DFT results

With r²SCAN+rVV10, we obtain for monoclinic KLiUSe₃ in P2₁/m, monoclinic a degree of spin polarization of the current of 100 %. With r2SCAN meta-GGA, we obtain for orthorhombic CoNi₂Rh in Ama2, orthorhombic a Co-site Vzz of 1.92 ×10²¹ V/m², an electric field gradient asymmetry η at the cobalt nucleus of 0.05, an absolute value of the nuclear quadrupole coupling constant of cobalt of 19.5 MHz, a highest Co NQR frequency of 4.17 MHz, a Rh-site Vzz of 0.81 ×10²¹ V/m² and an electric field gradient asymmetry η at the rhodium nucleus of 0.37. With r²SCAN+rVV10, we obtain for glassy lanthanum lead hafnium bismuth oxide (La₀.₅Pb₀.₁₉Hf₀.₁₇Bi₀.₁₄O₁.₄₉) (remark: a learned potential made the glass) a mean Z*_Bi of 3.60 e, a mean Z*_Hf of 4.86 e, a mean Z*_La of 4.19 e, a mean Z*_O of -2.63 e and a mean Z*_Pb of 2.70 e. With r2SCAN meta-GGA, we obtain for Ba on CdSe(0001) an interfacial energy of -3.88 J m-2. Calculations on trigonal Mo₂CrRuN₄ in P3m1, trigonal (P3m1 site ordering, fraction of unlike pairs = 9%) with HSE06 hybrid DFT yield a density of states N(E) averaged over approximately EF ± 0.4 eV of 0.453 states/eV per atom. Calculations on rhombohedral Na₂TiPoO₆ in R3, rhombohedral with r2SCAN meta-GGA yield an energy above the convex hull of 25 meV atom⁻¹, a cohesive energy of 4.51 eV/atom, a D_calc of 5.06 g cm⁻³ and a formation energy per atom including spin-orbit coupling of -1.838 eV/atom. Calculations on tetragonal Mn₂Co in I4/mmm, tetragonal with r2SCAN meta-GGA yield a wavelength at the reflectance minimum of 600 nm and a dip reflectance of 50 %. Calculations on trigonal Rb₃Sb₂Br₉ in P3̄m1, trigonal with HSE06 hybrid DFT yield a unit cell dimension a of 7.986 Å and a cell parameter along the c axis of 9.749 Å. In experiments on it, a = 7.939, c = 9.718 Å (diffraction). Calculations on monoclinic AuTlBr₄ in C2/m, monoclinic with DFT-LDA yield an average electron effective mass of 0.65 m0. Calculations on monoclinic MnGe₂F₆ in C2/c, monoclinic with r²SCAN+U+rVV10 (remark: elastically unstable) yield a stiffness matrix element C11 of 40.5 GPa, a stiffness matrix element C12 of -2.2 GPa, a stiffness matrix element C13 of -2.1 GPa, a stiffness matrix element C22 of 20.7 GPa, a stiffness matrix element C23 of 9.7 GPa and a stiffness matrix element C33 of 22.0 GPa. With r²SCAN+U+rVV10, we obtain for triclinic RbIn₂TiBr₆ in P1̄, triclinic a paramagnetic Curie–Weiss temperature of -0.002 K. With r²SCAN+rVV10, we obtain for triclinic C₇H₃Cl₂NO₄ in P1̄, triclinic a computed bandgap energy of 2.5 eV. With r2SCAN meta-GGA, we obtain for cubic Cd₃BeS₄ in P4̄3m, cubic a bulk modulus K of 68 GPa. With r2SCAN meta-GGA, we obtain for orthorhombic InTaTeO₅(TeO₃) in Pca2₁, orthorhombic an energy above the convex hull of 2 meV atom⁻¹, a cohesive energy of 4.99 eV/atom, a D_calc of 7.06 g cm⁻³ and a formation energy per atom including spin-orbit coupling of -1.839 eV/atom. Calculations on monoclinic C₃H₈O₆P₂Zn in P2₁/c, monoclinic with r²SCAN+rVV10 yield a Zn-site Vzz of 2.15 ×10²¹ V/m², an electric field gradient asymmetry η at the zinc nucleus of 0.99, an absolute value of the nuclear quadrupole coupling constant of zinc of 6.35 MHz and a highest Zn NQR frequency of 1.68 MHz. Calculations on TaVCr in Imma with r2SCAN meta-GGA yield a plasma energy of 4.13 eV, an rms Fermi velocity ⟨v_F²⟩^(1/2) of 4.60 ×10⁵ m/s, an interconnect figure of merit ρλ of 14.1 ×10⁻¹⁶ Ω m², a smallest intraband plasma frequency of 3.88 eV, a max. plasma freq. of 4.43 eV and a product of bulk resistivity and mean free path (ρ0λ) along the optimal axis of 12.2 ×10⁻¹⁶ Ω m².